DFT results

Compound & Space group & Case & measured & Method & Remark & Result \\
\hline
Bi$_2$ZnO$_6$ & No. 162 & temp. 300 K & - & DFT (r2SCAN) & - & single-grain lattice thermal conductivity κ$_l$ (a axis, 100 nm grain) 2.5 W/(m·K); intragranular κ$_{lat}$ along the b axis (grain size 100 nm) 2.5 W/(m·K); single-grain lattice thermal conductivity κ$_l$ (c axis, 100 nm grain) 3.1 W/(m·K) \\
TiTeS & No. 156 & - & - & r2SCAN+rVV10 & - & heat of formation -1.19 eV atom⁻¹ \\
V$_5$W$_4$Mn & No. 123 & - & - & DFT (r2SCAN) & - & absorption cross section per unit volume of a small sphere in water from 400 to 700 nm 11 μm²/μm³; absorption cross section per unit volume of a small sphere in water from 700 to 1350 nm 4.3 μm²/μm³ \\
Zr$_2$Mn$_3$Si & No. 194 & - & - & DFT (r2SCAN) & - & modulus of rigidity 84 GPa; Young's modulus of elasticity 190 GPa \\
Mg$_2$Au$_3$Ga$_2$ & No. 12 & - & - & DFT (r2SCAN) & - & EFG V$_{zz}$ (Mg) -0.66 ×10²¹ V/m²; (V$_{xx}$ − V$_{yy}$)/V$_{zz}$ at the Mg site 0.07; absolute value of the nuclear quadrupole coupling constant of magnesium 3.18 MHz; highest NQR transition frequency for Mg 0.953 MHz; EFG V$_{zz}$ (Ga) -8.91 ×10²¹ V/m²; (V$_{xx}$ − V$_{yy}$)/V$_{zz}$ at the Ga site 1 \\
SrV$_2$O$_4$Se$_2$ & No. 99 & - & - & DFT (r2SCAN) & - & heat of formation -2.10 eV atom⁻¹ \\
BaPdSi$_2$ & No. 59 & - & - & DFT (r2SCAN) & - & heat of formation -0.63 eV atom⁻¹ \\
monoclinic tungsten trioxide-structured WO$_3$(−101)/Ir(001) interface & - & - & - & r2SCAN+rVV10 & - & interface distance d$_{int}$ 1.57 Å \\
YPdCuGa2 & I-4m2 & - & - & DFT (r2SCAN) & - & imaginary part of the dielectric constant due to interband transitions at 3 eV 6.7; imaginary part of the dielectric constant due to interband transitions at 5 eV 9.2 \\
AsSF & No. 11 & arsenic antisite on the sulfur site, at the allowed chemical potentials that minimize its formation energy & - & r2SCAN+rVV10 with HSE06 band edges & - & defect formation energy at mid-gap 1.14 eV \\
Na$_3$Ag$_3$HgF$_8$ & No. 166 & - & - & DFT (r2SCAN) & - & heat of formation -1.93 eV atom⁻¹ \\
Ga$_2$Se$_5$ & No. 5 & - & - & vdW-DF3-opt2 & - & net magnetization 0.00 Bohr magnetons per atom \\
Y3AgGa & Cmcm & - & - & DFT (r2SCAN) & - & volume dependence of the magnetic moment, ∂ln m/∂ln V -0.63; modulus of hydrostatic compression 60.7 GPa \\
ordered CaPtIn$_{1.5}$Ga$_{0.5}$ & No. 8 & - & - & DFT (r2SCAN) & - & elastic modulus c$_{11}$ 103 GPa; elastic modulus c$_{12}$ 52.6 GPa; elastic modulus c$_{13}$ 47.1 GPa; elastic modulus c$_{22}$ 132 GPa; elastic modulus c$_{23}$ 75.8 GPa; elastic modulus c$_{33}$ 102 GPa \\
KRuO3 & Pm-3m & temperature: 300 & - & DFT (r2SCAN) & without scattering by spins & lattice thermal conductivity along the most conductive direction at room temperature (BTE, r2SCAN) 13.57 W/(m·K); isotopically pure average lattice thermal conductivity at room temperature (r2SCAN, BTE) 13.82 W/(m·K); lattice thermal conductivity κ$_a$ at room temperature from r2SCAN BTE calculations 13.57 W/(m·K); κ$_{ph}$(300 K) parallel to b from the Peierls–Boltzmann equation at the r²SCAN level 13.57 W/(m·K); lattice thermal conductivity along the c axis at room temperature (BTE, r2SCAN) 13.57 W/(m·K) \\
AlSb/In0.875Al0.125As on AlSb(001) & - & - & - & HSE06 + spin-orbit coupling & - & conduction-band edge of In$_{0.875}$Al$_{0.125}$As above that of AlSb -1.32 eV; valence-band edge of AlSb above that of In$_{0.875}$Al$_{0.125}$As 0.129 eV; calculated band gap of AlSb 1.54 eV; calculated band gap of In$_{0.875}$Al$_{0.125}$As 0.349 eV \\
AgCuAl$_2$Se$_4$ & No. 121 & - & - & DFT (PBEsol) & - & bulk modulus B$_0$ 68 GPa \\
Sr-åkermanite (Sr$_2$MgSi$_2$O$_7$) & No. 113 & - & optical gap 7.0 eV (roughly, between 10 K and room temperature, from the excitation spectra of Eu²⁺) & DD-r2SCANH with spin-orbit coupling & - & calculated energy gap 8.48 eV \\
N3SO2F & Cc & - & - & r2SCAN+rVV10 & - & heat of formation -0.50 eV atom⁻¹ \\
NiBSe$_3$ & No. 12 & temp. 300 K & - & r2SCAN+rVV10 & - & lattice thermal conductivity (k$_L$) 33 W/(m·K); lattice thermal conductivity κ$_{pure}$ of isotopically pure material 36 W/(m·K); lattice contribution to the thermal conductivity with 100 nm grains 12 W/(m·K); lattice contribution to the thermal diffusivity 17 mm²/s; isochoric volumetric heat capacity 1.95 MJ/(m³ K); C$_v$-weighted anharmonic phonon linewidth as % of frequency 0.48 \\
Mg2Pd & Fm-3m & - & - & EAM (force field) & without LO-TO splitting & ω$_{max}$(Γ) 227 1/cm \\
Rb$_4$V$_2$O$_7$ & No. 12 & - & - & evGW0 & - & calculated energy gap 6.68 eV \\
Cd$_2$SO & No. 8 & - & - & DFT-LDA & - & energy relative to the composition-weighted average of CdS and CdO in their P63mc forms 53.52 meV/atom \\
La$_4$ScAg & No. 123 & - & - & DFT (r2SCAN) & - & unscreened intraband plasma energy 3.24 eV; minimum unscreened plasma energy over polarizations 2.12 eV; first (lowest) plasmon energy 10.62 eV; Q$_{LSP}$ (−ε′/ε″) at 633 nm 0.44; absorptance averaged over the solar spectrum in the opaque limit 36 %; visible light transmission (VLT) through a 10 nm film 24 % \\